DFT results

r²SCAN run on Hf3 In3 Rh2 (P31m), point defect Zn_In, 1 in 18 finished: substitution energy = 0.30 eV
r²SCAN run on Au4 Cu1 Sc1 Zn2 (R-3m) finished: nearest neighbours (Cu–Au) = 2.56 Å, nearest neighbours (Au–Zn) = 2.70 Å, nearest neighbours (Sc–Au) = 2.83 Å
HSE run on B18 Ba2 Sr1 (P4/mmm) finished: computed band gap = 0.38 eV
PET-OMat-S (machine-learned potential) run on Fe5 Sb4 (Imm2) finished: formation energy = 0.03 eV/atom
r²SCAN run on Ca1 Ga1 Ge1 Ir2 (P4/nmm), 193Ir nuclear gamma resonance (NGR) spectrum finished: mean isomer shift against Ir metal = 0.30 mm/s
r²SCAN run on La1 Nb1 Sn1 (P4/nmm) finished: reflectance (450 nm) = 48 %, reflectance (550 nm) = 54 %, reflectance (633 nm) = 52 %, reflectance (650 nm) = 52 %
r2SCAN+rVV10 shifted to the HSE06 gap run on Pr1 Sc1 Te4 Tl2 (P2/m) (remark: 4f levels left out) finished: computed onset above band gap = 1.21 eV, onset of direct absorption at 10 per μm = 2.24 eV, direct absorption at 589 nm = 5.4 per μm, efficiency of an ideal solar cell 0.5 μm thick by direct absorption = 5.8 %
r²SCAN run on Cu1 Ni2 S2 Se1 (Cmc2_1) finished: quadrupole coupling size (Ni) = 15.8 MHz, highest NQR line (Ni) = 8.91 MHz, field gradient Vzz (Se) = -8.10 ×10²¹ V/m², field gradient's asymmetry (Se) = 0.60, field gradient Vzz (S) = 2.55 ×10²¹ V/m², field gradient's asymmetry (S) = 0.37
r2SCAN+rVV10 run on NaTaO3(010)–Sb(0001) interface finished: spacing = 2.49 Å
r²SCAN run on Al2 Fe1 Rh1 (I4/mmm) finished: colour CIELAB (L*) = 79, colour CIELAB (a*) = -2, colour CIELAB (b*) = 11, colour CIELAB (C*) = 12
r²SCAN run on Al1 As5 Ga1 In3 (Cm) finished: lowest optical phonon at the zone centre (negative if imaginary) = 50.52 cm⁻¹
r²SCAN run on B1 Ba2 Pd6 Zn1 (R-3m) (remark: metallic, and in good metals electrons carry most of the heat) finished: bulk over shear modulus = 3.07, longitudinal sound speed = 3.89 km/s, transverse sound speed = 1.85 km/s, mean sound speed = 2.09 km/s, Debye temperature = 231 K, minimum lattice thermal conductivity = 0.58 W/(m K)
HSE run on TlCu2IBr2 (P21/m) finished: computed least direct gap = 3.31 eV, computed band gap with spin-orbit coupling = 2.94 eV, computed least direct gap with spin-orbit coupling = 3.09 eV
r²SCAN run on Mn1 Nb6 Sn1 (Pm-3) finished: reflectance (450 nm) = 58 %, reflectance (550 nm) = 60 %, reflectance (633 nm) = 66 %, reflectance (650 nm) = 66 %
r²SCAN run on Bi1 In4 Sb3 (I4mm), at 0.5 GPa (remark: without LO-TO splitting) finished: highest zone-center phonon frequency = 156 cm-1
r2SCAN+rVV10 run on rock-salt ThN finished: volume = 17.1 Å³/atom; vs experiment: volume 17.01 Å³/atom (diffraction)
r²SCAN run on Ba1 In1 (Cmmm) finished: colour CIELAB (L*) = 79, colour CIELAB (a*) = 1, colour CIELAB (b*) = 4, colour CIELAB (C*) = 4
r²SCAN run on Cl4 Cu2 F1 K1 (P-1) finished: formation energy = -1.32 eV/atom
r²SCAN run on As1 Bi2 Se1 (R-3m) finished: density of states within about 0.2 eV of the Fermi level = 0.527 states/eV per atom, mean Fermi velocity = 8.973 10⁵ m/s
GGA-PBEsol run on Zr6GaSi (Pm-3), on the lattice of Nb6GaSi finished: phonon-limited resistivity at 300 K = 56.6 μΩ cm
r2SCAN+rVV10 run on Fm-3m TaN(100) on R-3c Al2O3(01-12) (remark: this method failed a lab check: work of separation) finished: work of separation = 1.41 J/m²
r²SCAN run on Pt7 Sr3 Zn2 (R-3m) finished: interband ε2 (0.5 eV) = 59, interband ε2 (0.75 eV) = 41, interband ε2 (1 eV) = 34, interband ε2 (1.25 eV) = 29, interband ε2 (1.5 eV) = 34, interband ε2 (2 eV) = 22
r²SCAN run on Ag1 B1 F6 Pd1 (P1) (remark: signs depend on the cell's orientation) finished: Pockels coefficient (r22) = -24.8 pm/V, Pockels coefficient (r42) = 14.9 pm/V, Pockels coefficient (r12) = -7.94 pm/V, Pockels coefficient (r51) = 6.92 pm/V, Pockels coefficient (r11) = 6.63 pm/V, Pockels coefficient (r62) = 6.21 pm/V
LDA run on MgTe (F-43m), -3% biaxial strain in the (111) plane finished: computed smallest direct gap = 2.175 eV; vs experiment: unstrained MgTe (F-43m): band gap 3.6 eV